Compound  Symmetry  Case  observed  Method  Result
Pb5S2I6  No. 12  -  a = 14.338, b = 4.437, c = 14.552 Å (single crystal, single-crystal X-ray diffraction, on the paper's own axes)  r2SCAN-L  lattice parameter a 14.776 angstrom; lattice parameter b 4.496 angstrom; lattice parameter c 14.861 angstrom; interaxial angle β 98.51 °
CoI3  No. 12  V_I^{0} defect (site 1 of 2), 32-site supercell  -  r2SCAN  M_tot per cell 3 μ_B; maximum local spin moment 1.461 μ_B